Calculated properties

Formula, Symmetry, System, Method, Result, measured
Li2Ca(CO3)2, R-3, -, r²SCAN+rVV10, density ρ 2.53 g cm⁻³; cohesive energy 5.66 eV/atom, -
tetragonal PbTiO3, P4mm, -, GGA-PBEsol, Θ_D (elastic) 344.4 K, "Debye temperature = 337 K (polycrystal, calorimetric, specific heat)"
Y₂OS₂, P2₁/c, -, GGA-PBE, density ρ 4.40 g cm⁻³; formation energy ΔE_cp relative to the most competing phases 16 meV per atom; cohesive energy 6.17 eV/atom, -
ThMn12-type LuFe₁₂, -, -, r²SCAN, density ρ 8.33 g cm⁻³; formation energy ΔE_cp relative to the most competing phases 42 meV per atom; cohesive energy 4.62 eV/atom; DOS(E_F) 0.52 per eV per atom, -
Ti₃As₂Te₂, R3̄m, -, rev-vdW-DF2, average volume per atom 21 Å³/atom, -
MgZnO2, I41/amd, "neutral O vacancy, 32-atom cell, from the pure elements", GGA-PBEsol, defect formation energy 5.1 eV, -
La₃Ni₁₀H₁₇, P3̄1m, -, r²SCAN, average volume per atom 9 Å³/atom, -
AlOBr (aluminum oxybromide), Pca2₁, -, r²SCAN+rVV10, calculated energy band gap 3.7 eV, -
Na₂TeO₃ (sodium tellurite), Cc, -, r²SCAN, hydrostatic piezoelectric charge coefficient 7.0 pC/N; maximum shear-mode piezoelectric charge coefficient 24.3 pC/N; highest piezoelectric coupling k² for thickness-shear vibration 17.7 %, -
Li₂MgGeS₄, P4̄2m, -, HSE, calculated minimum direct band gap 4.45 eV, -
ZrTaTe₆, Pm, -, r²SCAN+rVV10, enthalpy of formation -0.6 eV/atom, -
CsBrF₂, P4/mmm, -, r²SCAN, electron Fröhlich coupling constant α 7.25; Fröhlich α_h 13.21; mean LO-phonon energy E_LO 21 meV; clamped-ion dielectric constant ε_∞ for polaron modeling 2.40; static relative permittivity ε_s entering the polaron model 8.1, -
Li3Au, Fm-3m, -1.5% uniaxial strain along [001], GGA-PBE, D(E) averaged from about 0.2 eV below to about 0.2 eV above E_F 0.329 states/eV per atom; mean Fermi speed 7.379 10⁵ m/s; E(ε) − E(0) 0.090 meV per atom; tension-positive uniaxial stress -0.195 GPa, -
LiAuTe, Cmcm, -, HSE, calculated energy band gap 1.8 eV, -
TlGaF₄, Pnma, -, DD-r²SCANH with spin-orbit coupling, calculated energy band gap 6.6 eV, -
β-tin, -, at 4.5 GPa, GFN1-xTB (tight binding), lowest zone-centre optic mode frequency (negative when imaginary) -52.58 cm⁻¹, -
TiMoB₄, Pmmm, -, r²SCAN, enthalpy of formation -0.7 eV/atom, -
ThIr₂Ge₂, P4/nmm, -, linear response in r²SCAN, electron-phonon mass enhancement parameter λ 0.84, -
Na₂AuAs, Cmcm, -, r²SCAN, energy released on O₂ uptake 5.89 eV per molecule; O₂ uptake by weight in the first reaction step 7.5 %, -
zinc-blende AlAs, F-43m, "+1.6% uniaxial strain along [001], other dimensions held", PET-OMAD-S (machine-learned potential), lowest zone-centre optic mode frequency (negative when imaginary) 342.6 cm⁻¹, -
ε-ZrH2, I4/mmm, -, LDA, "basal-plane ρλ 19.85 10⁻¹⁶ Ω m²; bulk resistivity × MFP, c direction 17.88 10⁻¹⁶ Ω m²", -
K₃Au₂Hg, Cmcm, -, r²SCAN+rVV10, α_sol (flat surface) 64 %; −ε′/ε″ (633 nm) 0.00; reflectance (633 nm) 26 %, -
"GeSi:Ga (43% Si, N_Ga = 10^19.62 cm⁻³, T_growth = 500 °C)", -, -, "HSE (25% exact exchange in Si, 33% in Ge)", acceptor ionization energy 0.0277 eV, -
beta-beryllium nitride, -, -, GGA-PBE, average volume per atom 7 Å³/atom, Be3N2 (Ia-3): volume = 6.75 Å³/atom (diffraction)